Computed values

crystal of GaAs with zinc doping of 10^18.2 per cm³, thermally annealed at 475 °C following 640 °C growth at anion share 0.4 under hydrogen at 10^−1 bar
functional: HSE (33% exact exchange) defect energies in mass action
log10 of the holes per cm³: 18.14
supersaturation: -0.484 eV

wurtzite GaP in P6_3mc
functional: r2SCANh
volume: 20.2 Å³ per atom
experiment: GaP (F-43m): volume 20.24 Å³/atom (diffraction)

Mg6Ni16P7 in Fm-3m
functional: DFT (r2SCAN)
net moment: 0.00 μB per atom

NpB2 in P6/mmm
functional: DFT (r2SCAN)
volume: 11.6 Å³ per atom
experiment: volume 11.49 Å³/atom (diffraction)